CdPbSnSe3 (P3m1) by BLYP -> direction-averaged hole mass m_h (harmonic mean) 0.401 mₑ
ZnBeSe2 (P-4m2) by GGA-PBEsol -> average volume per atom 19 Å^3/atom
BiAgS2 (R-3m) by GGA-PBEsol -> calculated minimum direct energy gap 1.110 eV
Cd2Nb2O7 (Fd-3m) by r2SCAN+rVV10 -> calculated band gap 2.5 eV
Al4AuNi (I4_1/amd) by r2SCAN, from the optical spectrum -> free-carrier plasma frequency ω_p 7.17 eV
fluorite-type LuH2 (Fm-3m), +2.25% isotropic strain within the (001) plane by r2SCAN meta-GGA -> average volume per atom 11 Å^3/atom; vs experimental value: unstrained LuH2 (Fm-3m): volume = 10.62 Å³/atom (diffraction)
Hf2TlC (P63/mmc) by anisotropic Eliashberg theory in PBEsol -> superconducting transition temperature from anisotropic Eliashberg theory 0.0 K
HfNbCSi (P4/mmm) by GGA-PBE -> average volume per atom 15 Å^3/atom
BGaP2 (P-4m2) by PET-OMAD-S (machine-learned potential) -> frequency of the lowest Γ-point optical mode (negative values denote imaginary frequencies) 157.6 cm⁻¹, directionally averaged lattice thermal conductivity κ_L at 300 K 82.44 W m⁻¹ K⁻¹, κ_L (⊥ c, 300 K) 93.31 W m⁻¹ K⁻¹, κ_L along the c axis at 300 K 60.70 W m⁻¹ K⁻¹, Tr(κ_L)/3 at 300 K with zero isotopic mass variance 90.39 W m⁻¹ K⁻¹
Re3RuO12 (P321) by r2SCAN meta-GGA -> magnetization M 0.0 μB per atom
TaNaSeS (P3m1) by r2SCAN meta-GGA -> magnetization M 0.0 μB per atom
MgPbSeTe (R3m) by DFT-LDA -> frequency of the lowest Γ-point optical mode (negative values denote imaginary frequencies) 66.16 cm⁻¹
Pt (Fm-3m) by r2SCAN meta-GGA -> near-Fermi-level density of states (DOS, window half-width ≈ 0.2 eV) 1.754 states/eV per atom, average electron speed at the Fermi level 4.269 10⁵ m/s, melting temperature 1581 K; vs experimental value: melting point = 1773.5 °C (fcc)
double perovskite InAgCs2Br6 by an optimally tuned hybrid with spin-orbit coupling -> calculated band gap 2.5 eV; vs experimental value: optical gap = 2.36 eV (powder, diffuse reflectance)
fluorite-type SrCl2 (Fm-3m) by DFT-LDA -> direction-averaged hole mass m_h (harmonic mean) 0.997 mₑ
zircon-type VScO4 by GGA-PBEsol -> average volume per atom 12 Å^3/atom; vs experimental value: volume = 11.72 Å³/atom (diffraction)
Rb2TcCl6 (Fm-3m) by r2SCAN+rVV10 -> mass density 3.33 g/cm3, energy relative to competing phases -161 meV per atom, E_coh per atom 3.55 eV per atom
NbLiN2 (C2/c) by HSE06 hybrid DFT -> calculated direct band gap 1.56 eV
zinc-blende Sn0.5Ge0.5 by GGA-PBE -> Voigt–Reuss–Hill shear modulus 28.91 GPa, E_VRH 71.77 GPa, elastic tensor component C11 74.29 GPa, elastic tensor component C12 32.21 GPa, elastic tensor component C44 35.76 GPa
Sn2Pd3Na (P6mm) by r2SCAN meta-GGA -> mass density 7.86 g/cm3, energy relative to competing phases -1 meV per atom, E_coh per atom 3.80 eV per atom, electronic DOS g(E_F) 0.51 per eV per atom; vs experimental value: Sn2Pd3Na (CeCo3B2 type, P6/mmm): density = 7.8 g/cm³ (directly measured, not X-ray density)
Nb7ScO12 (R3) by r2SCAN meta-GGA -> calculated direct band gap 1.13 eV
SnCo2Se4 (P-42m) by r2SCAN meta-GGA -> mass density 5.32 g/cm3, E_coh per atom 3.60 eV per atom
BeSO4 (I-4) by DFT-LDA -> average volume per atom 11 Å^3/atom; vs experimental value: volume = 11.59 Å³/atom (diffraction)
bcc Sn by DFT-LDA -> near-Fermi-level density of states (DOS, window half-width ≈ 0.2 eV) 0.561 states/eV per atom, average electron speed at the Fermi level 15.19 10⁵ m/s, energy difference ΔE relative to the diamond-type (A4) structure 49.40 meV per atom
ZrIBr (Pmn2_1) by rev-vdW-DF2 -> mass density 5.77 g/cm3
Be2C (Fm-3m) by r2SCAN, at 300 K with vibrations -> vibrationally corrected r²SCAN volume at 300 K 6.86 Å^3/atom; vs experimental value: volume = 6.77 Å³/atom (diffraction)
Pt5Ca (P6/mmm) by GGA-PBEsol -> average volume per atom 18 Å^3/atom
Sc4NI5 (C2/m) by r2SCAN+rVV10 -> magnetization M 0.0 μB per atom
Ni4BaO8 (R-3m) by r2SCAN+U -> largest site-resolved magnetic moment 1.68 Bohr magnetons, μ_0M 0.00 T, energy advantage of parallel spin alignment over the best alternative arrangement -1 meV per magnetic atom
Ir2GaSi (Fm-3m) by r2SCAN, from the Fermi surface -> mean free-carrier plasma frequency ω_pl 6.45 eV
MgInAlO4 (C2/m) by r2SCAN meta-GGA -> mass density 4.92 g/cm3, energy relative to competing phases 27 meV per atom, E_coh per atom 5.41 eV per atom
CsRh2Te2 (I4/mmm) by GGA-PBE -> magnetization M 0.1 μB per atom